Computed values

Calculations on tetragonal ordered Ta0.5Nb0.5N (space group P4/mmm) with GGA-PBEsol (remark: without LO-TO splitting) yield a highest phonon wavenumber at q = 0 (without LO–TO splitting) of 493 cm-1.

Calculations on MgS (space group P63mc) with PET-OMAD-S (machine-learned potential) (remark: without LO-TO splitting) yield a highest phonon wavenumber at q = 0 (without LO–TO splitting) of 386 cm-1. In experiments on MgS (Fm-3m), the highest zone-centre phonon is 240 cm⁻¹ (infrared spectroscopy).

With SevenNet-0 (machine-learned potential), we obtain for Hf2Pd (space group I4/mmm) (+1% biaxial strain in the (001) plane) (remark: without LO-TO splitting) a highest phonon wavenumber at q = 0 (without LO–TO splitting) of 151 cm-1.

Calculations on trigonal Pd2CuAu (space group P3m1) with PET-OMat-S (machine-learned potential) (remark: without LO-TO splitting) yield a highest phonon wavenumber at q = 0 (without LO–TO splitting) of 223 cm-1.

Calculations on rutile-type osmium dioxide (+2% biaxial strain in the (001) plane) with GGA-PBEsol (remark: without LO-TO splitting) yield a highest phonon wavenumber at q = 0 (without LO–TO splitting) of 673 cm-1. Experimentally, unstrained OsO2 (P42/mnm) has a highest zone-centre phonon of 726 cm⁻¹ (single crystal, polarized Raman).

Calculations on NiSn2 (space group P-3m1) with GGA-PBE (remark: without LO-TO splitting) yield a highest phonon wavenumber at q = 0 (without LO–TO splitting) of 180 cm-1.

With MACE-MPA-0 (machine-learned potential), we obtain for tetragonal ZrTaB2 (space group P4/mmm) (remark: without LO-TO splitting) a highest phonon wavenumber at q = 0 (without LO–TO splitting) of 580 cm-1.

Calculations on Mg9Se8I2 (space group P-3m1) with r2SCAN+rVV10 (remark: without LO-TO splitting) yield a highest phonon wavenumber at q = 0 (without LO–TO splitting) of 360 cm-1.

Calculations on B2 TiRu (space group Pm-3m) (at 3 GPa) with r²SCAN (remark: without LO-TO splitting) yield a highest phonon wavenumber at q = 0 (without LO–TO splitting) of 236 cm-1.

Calculations on YCd (space group Pm-3m) with PET-OMAD-S (machine-learned potential) (remark: without LO-TO splitting) yield a highest phonon wavenumber at q = 0 (without LO–TO splitting) of 127 cm-1.

Calculations on orthorhombic K2Cu2HfTe4 (space group C222) with r2SCAN+rVV10 (remark: without LO-TO splitting) yield a highest phonon wavenumber at q = 0 (without LO–TO splitting) of 209 cm-1.

Calculations on PdTe2 (space group P-3m1) (+1.2% biaxial strain in the (0001) plane) with GGA-PBE (remark: without LO-TO splitting) yield a highest phonon wavenumber at q = 0 (without LO–TO splitting) of 173 cm-1.

Calculations on cubic LiNbIrIn (space group F-43m) with r²SCAN (remark: without LO-TO splitting) yield a highest phonon wavenumber at q = 0 (without LO–TO splitting) of 399 cm-1.

With r²SCAN, we obtain for orthorhombic CaTa2N4 (space group Pnma) (remark: without LO-TO splitting) a highest phonon wavenumber at q = 0 (without LO–TO splitting) of 799 cm-1.

Calculations on rhombohedral KPd2Se3 (space group R-3m) with r2SCAN+rVV10 (remark: without LO-TO splitting) yield a highest phonon wavenumber at q = 0 (without LO–TO splitting) of 244 cm-1.

Calculations on zincblende indium phosphide (space group F-43m) with DFT-LDA (remark: without LO-TO splitting) yield a highest phonon wavenumber at q = 0 (without LO–TO splitting) of 305 cm-1. Experimentally, it has a highest zone-centre phonon of 308.2 cm⁻¹ (zincblende, 4.2 K, quoted from earlier work).